Calculated properties

* TaFeBa$_2$O$_6$ (space group #225): DFT (PBEsol) (remark: not the ground state) minimum optical phonon frequency ω$_{min}$ at the Γ point (imaginary modes negative) 119.6 cm⁻¹
* NiP2Se6 (space group C2): r²SCAN+rVV10 ⟨q$_{Bader}$⟩(Ni) 0.55 e, ⟨q$_{Bader}$⟩(P) 0.36 e, ⟨q$_{Bader}$⟩(Se) -0.21 e
* AuNi$_2$Ta (space group #119): DFT (r2SCAN) volume-specific absorption cross-section σ$_{abs}$/V of a small sphere in H₂O (400–700 nm) 7.2 μm²/μm³, volume-specific absorption cross-section σ$_{abs}$/V of a small sphere in H₂O (700–1350 nm) 3.5 μm²/μm³
* baddeleyite (ZrO$_2$), F–Ti complex (F$_{O}$–Ti$_{Zr}$): DFT (r2SCAN) minimum energy found with respect to the nearest pair for charge +1 and defect–defect distance 4.91 Å 0.06 eV, minimum energy found with respect to the nearest pair for charge +1 and defect–defect distance 5.02 Å 0.10 eV
* ScMg3 (space group P4/mmm): DFT (r2SCAN) scandium 3d density of states at the Fermi energy per eV per scandium atom 1.79
* MnMgCs$_2$F$_6$ (space group #160): hybrid DFT (HSE06) calculated smallest direct band-gap energy E$_g$,dir 6.08 eV
* In$_2$Ir$_2$Ba (space group #139): DFT (r2SCAN) optical dielectric constant (real part, 633 nm) 1.9, imaginary part of the dielectric function at 633 nm 21
* EuAmV2O8 (space group I-4m2): DFT (r2SCAN) mean Eu Bader volume 14.9 Å^3, mean Am Bader volume 16.4 Å^3, mean V Bader volume 7.5 Å^3, mean O Bader volume 15.4 Å^3
* CrV$_2$S$_6$ (space group #12): rVV10 volume per atom 18 Å³/atom
* HfVGe (space group P4/nmm), (101) surface, ending in V over 2 Ge: DFT (r2SCAN) work function φ 4.0 eV
* Au$_3$Pd$_4$Y$_2$ (space group #12): DFT (r2SCAN) volume per atom 19 Å³/atom
* NpAc$_2$LiS$_6$ (space group #14): DFT (r2SCAN) Np-projected spin moment magnitude from a calculation with spin-orbit coupling 2.13 μB
* CrScSr$_2$AsO$_3$ (space group #129): Meep, on r²SCAN contrast of the reticle's dense line/space pattern 99.8 %, two-pitch best-focus delta of the mask 8.6 nm
* CaO$_2$H$_2$ (space group #15): DFT (r2SCAN) E_above_hull 20 meV/atom, cohesive energy of the solid 4.48 eV per atom, density 2.55 g cm⁻³; vs measured: CaO2H2 (P-3m1): cohesive energy = 2097.9 kJ/mol (298 K, enthalpy of atomisation at 298.15 K); CaO2H2 (portlandite, P-3m1): density = 2.241 g/cm³ (299 K, X-ray cell volume)
* C$_2$H$_9$Ag$_2$N$_2$S$_3$Sb (space group #7): r²SCAN+rVV10 per-atom electron population of the occupied C(2p) states 2.9, occupied C 2p band center relative to the valence band maximum -6.70 eV, per-atom electron population of the occupied N(2p) states 4.0, occupied N 2p band center relative to the valence band maximum -7.13 eV, per-atom electron population of the occupied H(1s) states 0.6, occupied H 1s band center relative to the valence band maximum -7.22 eV
* orthorhombic Ga$_2$Se$_3$: DFT (r2SCAN) volume per atom 25 Å³/atom; vs measured: Ga2Se3 (Cc): volume = 24.56 Å³/atom (diffraction)